| crystal | space group | case | functional | remark | result | observed |
|---|---|---|---|---|---|---|
| rhombohedral caesium lead fluoride | - | - | PBE0 | - | theoretical band gap 5.5 eV | - |
| trigonal Al1 Ga1 N2 | #156 | (0001) biaxial strain, ε = +2% | HSE06@PBE | - | theoretical band gap 3.9 eV | - |
| orthorhombic Li1 P1 Zr1 | #62 | - | r2SCAN | - | theoretical band gap 0.0 eV | - |
| monoclinic Cu5 Pt3 | #10 | - | LDA | doubtful: it includes the strain energy of another functional's geometry | formation energy per atom -0.1 eV atom⁻¹ | - |
| triclinic Fe2 N4 Na3 | #2 | - | PBEsol+DMFT at 600 K | - | relative DMFT spectral weight of the magnetic ions at the poorer gap edge (taken as 0 for no gap or a gap set by a wide band) 0.0 %; site-averaged persistent magnetic moment μ_Fe in DMFT 0.7 μ_B | - |
| hexagonal gallium mononitride | - | external pressure of 6 GPa | HSE06@PBE | - | theoretical direct gap Eg,dir 3.439 eV | GaN (hexagonal, P63mc) at ambient pressure: band gap 3.5 eV (0 K) |
| GdMnC2 | Amm2 | double counting: fixed, kelvin: 600 | PBEsol+DMFT at 600 K with a fixed double counting | - | relative DMFT spectral weight of the magnetic ions at the poorer gap edge (taken as 0 for no gap or a gap set by a wide band) 0.0 % | - |
| rock-salt calcium monoselenide | #225 | - | PET-OMAD-S (machine-learned potential) | - | isotropic shear modulus μ (Hill approximation) 32.33 GPa; E_Hill 79.14 GPa; elastic constant C11 111.3 GPa; elastic constant C12 16.01 GPa; elastic constant C44 24.83 GPa; isotropic Poisson ratio (VRH) 0.224 | - |
| ThCr2Si2-type TbIr2Si2 | - | - | r2SCAN | 4f moments left out | net magnetization 0.0 μB per atom | - |
| orthorhombic Br (elemental bromine) | #63 | - | r2SCAN+D3 | - | cell volume per atom 32 Å3/atom | Br (Cmce): volume 32.25 Å³/atom (80 K, diffraction) |
| rhombohedral TiCl3 (titanous chloride) | #155 | - | PBE | - | formation energy per atom -1.6 eV atom⁻¹ | TiCl3 (phase not stated): formation enthalpy -172.3 kcal/mol, or -1.868 eV/atom (298 K, reduction equilibria) |
| CuO | I4/mmm | - | HSE06 | - | largest atom-resolved magnetic moment 0.71 μ_B; magnetisation μ0M 0.00 T; magnetic energy difference ΔE = E_other − EFM (lowest-energy other order) -135 meV per magnetic atom | CuO (C2/c): ordered moment 0.65 μB (for Cu) |
| cubic Ru2 Y1 | #227 | - | r2SCAN | - | formation energy per atom -0.3 eV atom⁻¹ | - |
| cubic LiAsF6 (lithium hexafluoroarsenate(V)) | #225 | - | r2SCAN+rVV10 | - | cell volume per atom 13 Å3/atom | - |
| rock-salt ZrN | Fm-3m | - | RPBE | - | N(E) within ~0.2 eV of EF 0.339 states/eV per atom; mean carrier speed at the Fermi energy 10.12 10⁵ m/s | - |
| RbSrPa2O6 | P21/m | - | r2SCAN | - | mass per unit volume 7.30 g/cc; E_coh 6.65 eV atom⁻¹; DOS at the Fermi level 1.00 per eV per atom | - |
| monoclinic Cr2 O6 V3 | #12 | - | r2SCAN+U | - | largest atom-resolved magnetic moment 2.39 μ_B; magnetisation μ0M 0.00 T; magnetic energy difference ΔE = E_other − EFM (lowest-energy other order) -226 meV per magnetic atom | - |
| orthorhombic S1 Se2 Sn1 Zr1 | #62 | - | HSE06+D3 | - | formation energy per atom -1.1 eV atom⁻¹ | - |
| beta-elemental tin | - | - | LDA | - | lowest zone-center optical phonon frequency (negative if imaginary) 45.12 cm⁻¹ | - |
| rhombohedral C1 V1 Zr1 | #160 | at the lattice parameters of ZrTiC | PBE | - | N(E) within ~0.2 eV of EF 0.969 states/eV per atom; mean carrier speed at the Fermi energy 2.591 10⁵ m/s | - |
| MgPd2Al2 | P-3m1 | - | r2SCAN | - | net magnetization 0.0 μB per atom | - |
| Ti2Ag2Al | I4/mmm | - | r2SCAN | - | largest atom-resolved magnetic moment 0.72 μ_B; magnetisation μ0M 0.00 T; absolute DOS spin polarization at EF 0.0 %; magnetic energy difference ΔE = E_other − EFM (lowest-energy other order) -6 meV per magnetic atom | - |
| cubic Ag3 Br4 K1 | #221 | - | PBE | - | shear sound speed (polycrystalline) 1.325 km/s; ΘD (elastic) 147.1 K | - |
| orthorhombic SbSeBr (antimony selenide bromide) | #62 | - | a calculation of effective masses (r2SCAN on HSE06+D3's structure, without spin-orbit coupling) | - | smallest principal effective mass of holes 0.46 m₀; largest principal effective mass of holes 1.11 m₀; splitting between the top two valence bands at the VBM 0.54 eV; minimum energy separation to the next conduction band for states near the CBM 0.00 eV; minimum energy spacing between the highest and second-highest valence bands near the band edge 0.42 eV | - |
| O3-type sodium chromium oxide | - | double counting: following, kelvin: 1200 | PBEsol+DMFT at 1200 K | - | relative DMFT spectral weight of the magnetic ions at the poorer gap edge (taken as 0 for no gap or a gap set by a wide band) 79 % | - |
| hexagonal LuAlO3 (lutetium orthoaluminate) | #194 | - | r2SCAN+rVV10 | - | harmonic mean of the directional hole effective masses 1.198 m₀ | - |
| RbCaAlF6 | F-43m | - | r2SCAN+rVV10 | - | mass per unit volume 3.29 g/cc; energy above the convex hull of competing phases 44 meV per atom; E_coh 5.20 eV atom⁻¹ | - |
| trigonal Ag1 Au6 In2 Pd1 | #156 | external pressure of 1 GPa | vdW-DF2 | doubtful | N(E) within ~0.2 eV of EF 0.332 states/eV per atom | - |
| trigonal Br1 Li5 S2 | #156 | - | r2SCAN | - | cell volume per atom 18 Å3/atom | - |
| K2ThCl6 | I4/mmm | - | r2SCAN | - | net magnetization 0.0 μB per atom | - |
| cubic As3 Gd3 Sb1 Y1 | #221 | - | r2SCAN | - | shear elastic modulus 50 GPa; Young's modulus E 122 GPa | - |
| tetragonal Cu1 H1 Li1 Pd2 | #123 | - | r2SCAN | - | cell volume per atom 11 Å3/atom | - |